Computed values

formula; symmetry; case; measured; method; remark; phonon contribution to the basal-plane electrical resistivity at 300 K [μΩ·cm]; c-axis resistivity due to electron-phonon scattering at 300 K [μΩ·cm]; EPC constant λ; mean free path of electrons at 300 K [nm]
hexagonal MoP; P6̄m2, no. 187; under 4 GPa pressure; -; PBEsol; -; 10.85; 7.850; 0.262; 11.79
hexagonal Ag₂AuPd; P6̄m2, no. 187; cell parameters taken from AuAg₂In; -; PBEsol; -; 5.505; 5.646; 0.212; 20.49
tetragonal AlTi; P4/nmm, no. 129; 4/4 superlattice; AlTi (P4/mmm): resistivity = 31 μΩ cm (295 K); PBEsol; -; 24.02; 66.59; 0.641; 5.862
L10 CuNi; P4/mmm, no. 123; -; -; r2SCAN; -; 3.937; 4.194; 0.138; 19.26
hcp Zn; P6₃/mmc, no. 194; (0001) plane strained biaxially by +2.4%; "unstrained Zn (P63/mmc): resistivity = 5.8 μΩ cm (single crystal, in the basal plane, 273 K), resistivity = 6 μΩ cm (along c, heading says room temperature, text says near 0 C); unstrained Zn (hcp, P63/mmc): electron–phonon coupling constant = 0.38"; r2SCAN; -; 8.427; 5.090; 0.472; 14.21
YSi2; R-3m; on the lattice of CaSi2; unstrained YSi2 (phase not stated): resistivity = 69 μΩ cm (298 K); PBEsol; -; 14.31; 29.32; 0.251; 10.11
B1 LaSb; -; under biaxial strain of -3% in the (001) plane, other dimensions fixed; -; PBEsol; doubtful; 29.82; 36.08; 0.088; 28.16
trigonal Al₂Ge₂La; P3̄m1, no. 164; -1% uniaxial deformation along [0001]; -; PBEsol; -; 15.51; 94.76; 0.335; 8.395
trigonal TaW₂; P3̄m1, no. 164; -; -; r2SCAN; -; 4.330; 4.376; 0.191; 22.40
Cu; -; +3% uniaxial deformation along [111]; "unstrained Cu (Fm-3m): resistivity = 1.75 μΩ cm (cold-worked), electron–phonon coupling constant = 0.13 (average over Fermi surface); unstrained Cu (fcc, Fm-3m): resistivity = 1.72 μΩ cm (293 K)"; r2SCAN; -; 1.751; 1.876; 0.131; 38.29
tetragonal MoTa₃; P4/mmm, no. 123; -; -; PBEsol; -; 11.65; 10.98; 0.735; 5.114